First-principles data

Rb$_{2}$OsO$_{5}$ (space group I4mm, tetragonal)
functional: PBE
crystal density: 4.17 g cm⁻³
cohesive energy of the solid: 4.58 eV atom⁻¹

HfNbSi$_{2}$ (space group R$\bar{3}$m, rhombohedral)
functional: PBEsol
K$_{0}$: 142 GPa

w-BN (space group P63mc)
functional: HSE06@PBE
calculated direct gap E$_{g}$,dir: 9.992 eV
measured: BN (hexagonal (layered), P63/mmc): smallest direct gap 6.42 eV (film, 300 K, photocurrent excitation spectroscopy)

Cu$_{3}$(AsO$_{4}$)$_{2}$ (space group P$\bar{1}$, triclinic)
functional: r2SCAN
formation energy per atom: -1.1 eV atom⁻¹
measured: Cu3(AsO4)2 (P21/c): formation enthalpy -1522.6 kJ/mol (298 K)

CdMnTe$_{2}$ (space group Cm, monoclinic)
functional: PBEsol
remark: doubtful
m$_{e}$*: 1.62 m_0

TiBeGe (space group Pnma)
functional: r2SCAN
formation energy per atom: -0.5 eV atom⁻¹

BaNi$_{12}$B$_{6}$ (space group R$\bar{3}$m, rhombohedral)
functional: r2SCAN
net magnetization: 0.0 μB per atom

marcasite-type OsSb$_{2}$, temperature: 300
functional: Boltzmann equation in PBEsol
isotropic average of κ$_{ph}$ at T = 300 K from the Peierls-Boltzmann equation at the PBEsol level: 24.76 W m-1 K-1

Ba11Ta4V4O31 (space group R-3m)
functional: r2SCAN
crystal density: 6.41 g cm⁻³
formation energy with respect to competing phases: 1 meV/atom
cohesive energy of the solid: 6.42 eV atom⁻¹

cristobalite-type BPO$_{4}$
functional: r2SCAN
volume: 11 Å³ per atom
measured: volume 10.38 Å³/atom (diffraction)

Cr$_{2}$Fe$_{3}$Ge$_{2}$ (space group R3m, rhombohedral)
functional: PBE
crystal density: 7.94 g cm⁻³
formation energy with respect to competing phases: 79 meV/atom
cohesive energy of the solid: 4.38 eV atom⁻¹
electronic density of states at the Fermi level N(E$_{F}$): 0.72 per eV per atom

CaGaN (space group P4/nmm, tetragonal)
functional: r²SCAN+rVV10
flat-surface solar absorptance: 53 %
visible light transmittance of a 20 nm thick film: 41 %

SbTeI (space group C2/m, monoclinic)
functional: r²SCAN+D4 with independent particles and r²SCAN+D4's gap, where absorption reaches 1 per μm
remark: by direct transitions alone, 0.46 eV above the indirect gap
photon energy at which the absorption coefficient reaches 1 μm⁻¹: 1.42 eV

KNi4Se3 (space group P4/mmm)
functional: r2SCAN
crystal density: 5.99 g cm⁻³
formation energy with respect to competing phases: 94 meV/atom
cohesive energy of the solid: 3.80 eV atom⁻¹
electronic density of states at the Fermi level N(E$_{F}$): 0.80 per eV per atom

Cs$_{2}$NaInF$_{6}$ double perovskite
functional: PBE
a: 9.063 Å
measured: a = 8.905 Å (K2NaCrF6 type, Guinier powder X-ray diffraction)

Ba$_{2}$N$_{3}$ (space group P$\bar{1}$, triclinic)
functional: r²SCAN+rVV10
formation energy per atom: -0.7 eV atom⁻¹

CsCu2AuS2 (space group C2/m)
functional: r²SCAN+rVV10
crystal density: 5.41 g cm⁻³
formation energy with respect to competing phases: 29 meV/atom
cohesive energy of the solid: 3.74 eV atom⁻¹

chalcopyrite CuTlSe$_{2}$
functional: PET-OMAD-S (machine-learned potential)
shear modulus (VRH average): 18.04 GPa
Hill-averaged Young's modulus: 48.80 GPa
stiffness matrix element C11: 67.55 GPa
stiffness matrix element C12: 47.98 GPa
stiffness matrix element C13: 48.95 GPa
stiffness matrix element C33: 69.38 GPa

TlSnS (space group P$\bar{3}$m1, trigonal)
functional: r²SCAN with spin-orbit coupling
E$_{inv}$ (r2SCAN, negative for inverted bands): -0.04 eV

SrMg$_{2}$N$_{2}$ (space group P$\bar{3}$m1, trigonal)
functional: PBEsol
hole effective mass (harmonic mean over directions): 0.479 m_0

Ta3N5 (space group Cmcm)
functional: r2SCAN
crystal density: 9.95 g cm⁻³
formation energy with respect to competing phases: -114 meV/atom
cohesive energy of the solid: 7.25 eV atom⁻¹
measured: density 9.85 g/cm³

TlInI$_{2}$ (space group R$\bar{3}$m, rhombohedral)
functional: HSE06+D3
volume: 40 Å³ per atom

ordered Na$_{1.75}$Li$_{0.25}$O (space group R3m, rhombohedral)
functional: r2SCAN
net magnetization: 0.0 μB per atom

InSe, two-dimensional (2D) nanosheet, two layers, turned 180°, Se over Se
functional: r²SCAN+rVV10
adhesion energy between the two layers: 0.133 J/m²